Calculated properties

r²SCAN gives Cu₆SnWSe₄S₄ (space group Imm2) a lattice constant a of 7.785 Å, a lattice constant b of 7.842 Å, a lattice constant c of 11.04 Å, a density of 5.557 g/cm³ and a mean distance to the nearest neighbour of 2.329 Å. r²SCAN predicts that Cd₃Se₂Te (space group P3m1) has a lattice constant a of 4.439 Å, a lattice constant c of 21.75 Å, a density of 5.574 g/cm³ and a mean distance to the nearest neighbour of 2.685 Å. r²SCAN gives VNbO₄ (vanadium niobium oxide) (space group Pmma) a lattice constant a of 3.932 Å, a lattice constant b of 6.212 Å, a lattice constant c of 8.788 Å, a density of 3.215 g/cm³, a mean distance to the nearest neighbour of 1.852 Å and a shortest distance between two atoms of 1.805 Å. r²SCAN predicts that HgTe (mercury telluride) (space group P4₂/mnm) has a lattice constant a of 8.039 Å, a lattice constant c of 4.648 Å, a density of 7.256 g/cm³, a mean distance to the nearest neighbour of 2.812 Å, a shortest distance from Te to its first shell of neighbours of 2.812 Å and a longest distance from Te to its first shell of neighbours of 2.901 Å. In experiments on HgTe (coloradoite, F-43m), the density is 8.09 g/cm³ (calculated from X-ray cell). r²SCAN predicts that Cu2CdSnTe4 (space group I-42m) (-0.8% uniaxial strain along [001]) has a lattice constant a of 6.273 Å, a lattice constant c of 12.27 Å, a density of 5.973 g/cm³, a mean distance to the nearest neighbour of 2.643 Å, a shortest distance from Te to its first shell of neighbours of 2.584 Å and a longest distance from Te to its first shell of neighbours of 2.838 Å. Experiment gives unstrained Cu2CdSnTe4 (I-42m) a = 6.198, c = 12.256 Å (powder). Experiment gives unstrained Cu2CdSnTe4 (tetragonal, I-42m) a density of 6.1318 g/cm³ (calculated from lattice parameters, X-ray diffraction). optB86b-vdW predicts that yellow-phase CsPbI₃ has a lattice constant a of 10.426 Å, a lattice constant b of 4.791 Å and a lattice constant c of 17.739 Å. In the lab, it shows a = 10.434, b = 4.79, c = 17.761 Å (293 K, diffraction, on the paper's own axes). r²SCAN gives Nb₂TiSiC₄ (space group P3m1) (+2.4% [112̄0] uniaxial strain) a lattice constant a of 3.351 Å, a lattice constant c of 10.55 Å, a density of 4.953 g/cm³, a mean distance to the nearest neighbour of 1.994 Å, a shortest distance from Nb to its first shell of neighbours of 2.057 Å and a longest distance from Nb to its first shell of neighbours of 2.099 Å. PBEsol predicts that the Sr-Ir-Pd-Ga compound SrIrPdGa₂ (space group I4̄m2) has a lattice constant a of 4.219 Å, a lattice constant c of 10.65 Å, a density of 9.209 g/cm³ and a mean distance to the nearest neighbour of 2.641 Å. r²SCAN+D3(BJ) gives Ga incorporated on the Mo sublattice (GaMo) in 2H-MoSe₂ (1 of 8 replaced) a lattice constant a of 3.352 Å, a lattice constant c of 12.87 Å, a mean distance from the doped site to its 6 nearest neighbours of 2.567 Å and a change in volume per atom of 2.021 %. HSE06 predicts that LiFeBr₂I₂ (space group C2) (biaxially strained by -1.5% in the (001) plane) has a lattice constant a of 8.994 Å, a lattice constant b of 11.04 Å, a lattice constant c of 6.394 Å, a density of 3.412 g/cm³, a mean distance to the nearest neighbour of 2.453 Å and a shortest distance from I to its first shell of neighbours of 2.549 Å. r²SCAN gives Hg substituting for Ag in AgIBr2 (space group C2/m) (1 in 8) a lattice constant a of 7.497 Å, a lattice constant b of 4.278 Å, a lattice constant c of 8.054 Å, a mean distance from the doped site to its 6 nearest neighbours of 2.972 Å and a change in volume per atom of 1.136 %. HSE06 predicts that MgAl₂O₄ (magnesium aluminum oxide) (space group R3m) has a lattice constant a of 5.709 Å, a lattice constant c of 55.97 Å, a density of 3.589 g/cm³, a mean distance to the nearest neighbour of 1.898 Å, a shortest distance from Al to its first shell of neighbours of 1.804 Å and a longest distance from Al to its first shell of neighbours of 2.038 Å. In the lab, MgAl2O4 (spinel, Fd-3m) shows a density of 3.58 g/cm³ (transparent ceramic). r²SCAN predicts that Sb incorporated on the Se sublattice (SbSe) in Cd₄AsSe₂I (space group I4̄2m) (1 of 8 replaced) has a lattice constant a of 6.270 Å, a lattice constant c of 12.80 Å, a mean distance from the doped site to its 4 nearest neighbours of 2.769 Å and a change in volume per atom of 1.026 %. r²SCAN gives Sb incorporated on the Si sublattice (SbSi) (site 2 of 2) in W₂TiSi₂C₅ (space group P3m1) (1 of 8 replaced) a lattice constant a of 3.157 Å, a lattice constant c of 14.07 Å, a mean distance from the doped site to its 4 nearest neighbours of 2.111 Å and a change in volume per atom of 1.923 %. r²SCAN gives Ti2V3C4 (space group C2/m) (at 12 GPa) a lattice constant a of 9.649 Å, a lattice constant b of 2.915 Å, a lattice constant c of 7.149 Å, a density of 5.584 g/cm³, a mean distance to the nearest neighbour of 2.003 Å and a shortest distance from C to its first shell of neighbours of 1.956 Å. rVV10 gives LaAgSb₂ (lanthanum silver antimonide) (space group P4/nmm) a lattice constant a of 4.490 Å and a lattice constant c of 10.954 Å. Experimentally, it has a = 4.391, c = 10.848 Å (tetragonal ZrCuSi2-type, powder XRD).